Calculated properties

When tetragonal LaRhPdSnSb [P4/nmm] is calculated with DFT (r2SCAN) (remark: metallic, and in good metals electrons carry most of the heat), the bulk modulus divided by modulus of rigidity is 2.83, the longitudinal acoustic velocity is 4.26 km s⁻¹, the shear-wave speed cs is 2.09 km s⁻¹, the mean sound velocity vm is 2.35 km s⁻¹, the ΘD is 249 K and the minimal lattice thermal conductivity (k_min) is 0.60 W m-1 K-1.
We ran r2SCANh on monoclinic LiLa3Ti2O9 [P2_1/c] and found that its volume is 12 Å3/atom.
When rhombohedral Ir3Cu [R-3m] is calculated with hybrid DFT (HSE06), the computed bandgap energy is 0.0 eV.
When tetragonal SrCdBi2 [I4/mmm] is calculated with r2SCAN+rVV10, the 400–700 nm absorption cross section per volume of a sphere in water in the small-particle limit is 10 μm²/μm³ and the 700–1350 nm absorption cross section per volume of a sphere in water in the small-particle limit is 9.3 μm²/μm³.
When RbTlBeF4 [P21/m] is calculated with hybrid DFT (HSE06), the computed bandgap energy is 6.1 eV.
We ran r2SCAN+U on trigonal Sr3Fe3NbSi2O14 [P321] and found that its hull distance is 13 meV atom⁻¹ and its ρ is 4.33 g cm⁻³.
We ran DFT (r2SCAN) on tetragonal Mn5Al2Si3 [P4/m] and found that its volume is 13 Å3/atom.
We ran r2SCAN shifted to the HSE06 gap on rhombohedral Sr4Th3ZrN8 [R-3m] and found that its computed energy difference ΔE (absorption onset minus band gap) is 0.06 eV, its photon energy hν at the 10 per micron onset of direct absorption is 2.23 eV, its 589 nm absorption coefficient due to k-conserving transitions is 8.4 per μm and its theoretical maximum power conversion efficiency of a 0.5 μm thick solar cell from direct absorption is 30.6 %.
When Ti(SO4)2 [R3] is calculated with DFT (r2SCAN), the formation energy from the elements is -1.9 eV per atom.
We ran DFT (r2SCAN) on hexagonal NbMnGe [P-62m] and found that its interband part of Im ε(ω) at a photon energy of 3 eV is 15 and its interband part of Im ε(ω) at a photon energy of 5 eV is 9.6.
When H vacancy in C6H12O2 [P-1] (site 2i at 0.13 0.22 0.2) is calculated with r2SCAN+rVV10 with HSE06 band edges, the (0/+) defect level above the top of the valence band is 1.69 eV, the (0/+) defect level below the bottom of the conduction band is 5.43 eV, the (-/0) defect level above the top of the valence band is 6.41 eV and the (-/0) defect level below the bottom of the conduction band is 0.71 eV.
We ran DFT (r2SCAN) on SrCu5P3 [Cmcm] and found that its N(EF) is 0.35 per eV per atom.
We ran r2SCAN+rVV10 on triclinic GaNbMoO7 [P-1] and found that its formation energy from the elements is -2.4 eV per atom.
We ran DFT-PBEsol on rhombohedral La2VNiO6 [R-3] (remark: not the ground state) and found that its volume is 12 Å3/atom.
When beta-lithium nitride [P6_3/mmc] (under +4.5% shear between [11-20] and [1-100]) is calculated with RS-DDH, the computed bandgap energy is 2.5 eV. In the lab, unstrained Li3N (P6/mmm) shows a band gap of 2.2 eV (300 K).
When rhombohedral Ba2SrUO6 [R-3] is calculated with r2SCAN shifted to the HSE06 gap, the photon energy hν at the 1 per micron onset of direct absorption is 4.81 eV, the computed energy difference ΔE (absorption onset minus band gap) is 0.59 eV, the photon energy hν at the 10 per micron onset of direct absorption is 5.18 eV, the 589 nm absorption coefficient due to k-conserving transitions is 0.00 per μm and the theoretical maximum power conversion efficiency of a 0.5 μm thick solar cell from direct absorption is 0.0 %.
We ran RPBE on hexagonal hafnium diboride(10-11) (remark: on (10−11), C next to Hf, H to B and Hf) and found that its dissociative adsorption barrier of gas-phase CH4 (RPBE) is 1.057 eV, its transition-state energy ETS for dissociative adsorption of CH4 with the RPBE functional is 1.06 eV and its RPBE dissociative adsorption energy of CH4 (adjacent fragments) is 0.29 eV.
We ran r2SCAN+rVV10 on Be2GeSiN4 [Pc] and found that its compression modulus is 224 GPa.
We ran DFT (r2SCAN) on monoclinic Mg6PdGa3 [P2_1/m] and found that its per-atom electron population of the occupied Pd(4d) states is 9.6, its band center ε_4d − EF of occupied Pd states is -3.32 eV, its per-atom electron population of the occupied Ga(4s) states is 1.6, its band center ε_4s − EF of occupied Ga states is -6.15 eV, its per-atom electron population of the occupied Ga(4p) states is 3.1 and its band center ε_4p − EF of occupied Ga states is -2.92 eV.
When Cu8Sn [I4/mmm] is calculated with DFT (r2SCAN), the Cu–Cu nearest-neighbor distance is 2.47 angstrom and the closest Cu–Sn contact distance is 2.65 angstrom.
When amorphous Ge23Se42Te35 is calculated with r2SCAN+rVV10 (remark: a learned potential made the glass), the harmonic cV at 500 K is 0.259 J/g·K and the harmonic cV at 600 K is 0.261 J/g·K.
When the 193Ir Mössbauer spectrum of orthorhombic Mn3Ir [Cmcm] is calculated with DFT (r2SCAN), the average isomer shift relative to Ir metal is 0.84 mm/s.
We ran r2SCAN+D3 on orthorhombic sodium tetrafluoroborate and found that its lattice constant a is 6.726 angstrom, its lattice constant b is 6.038 angstrom and its unit-cell edge length c is 6.730 angstrom. Experiment gives it a = 6.842, b = 6.272, c = 6.795 Å (293 K, synchrotron powder XRD, on the paper's own axes).
When BaGa2GeS6 [P1] (bands: hse06, direction: fastest, kelvin: 300, field: 100, length: 50, deformation: 0.5) is calculated with ensemble Monte Carlo (on r2SCAN's valleys corrected by HSE06, with an input set by hand) (remark: with an input chosen by hand), the electron vd (100 kV/cm) is 0.35 10⁷ cm/s, the ensemble-averaged electron energy at a field strength of 100 kV/cm is 0.055 eV, the mean electron velocity over the first 50 nm of travel (E = 100 kV/cm) is 0.345 10⁷ cm/s and the electron drift mobility in the field direction from Monte Carlo simulation is 41 cm²/(V s).
We ran DFT (r2SCAN) on orthorhombic MgMn3Se4 [Pmn2_1] and found that its TCW is -504 K.
We ran hybrid DFT (HSE06) on tetragonal praseodymium oxybromide [P4/nmm] (remark: 4f levels left out) and found that its computed bandgap energy is 5.5 eV.
We ran DFT (r2SCAN) on monoclinic NiCr2S4 [C2/m] and found that its TCW is -264 K and its fastest spin-wave speed is 27 km s⁻¹.
When YGaN2 [P-4m2] (+1% uniaxial strain along [100]) is calculated with CAM-B3LYP, the computed lowest direct bandgap is 5.821 eV.
We ran r2SCAN+rVV10 on CH5FO4PSc [P212121] and found that its volume is 10 Å3/atom. Measurements on it find a volume of 10.21 Å³/atom (93 K, diffraction).
We ran DFT (r2SCAN) on Hf6Ru7Ga16 [Fm-3m] and found that its reflectance at 450 nm is 42 %, its reflectance at 550 nm is 52 %, its reflectance at 633 nm is 55 % and its reflectance at 650 nm is 56 %.
We ran PBEsol+DMFT on a neutral O vacancy (site 2 of 3) in Rb4K2Fe2O5 [Cm] (26-atom cell) and found that its long-time d-shell moment in the paramagnet (maximum over sites) is 3.819 μ_B and its largest instantaneous d-shell moment m_inst is 3.880 μ_B.
We ran r2SCAN+rVV10 on bcc Ta (100) deposited on monoclinic Ag2SiS3 (001) (remark: this method failed a lab check: work of separation) and found that its ideal work of separation (W_sep) is 2.65 J m-2.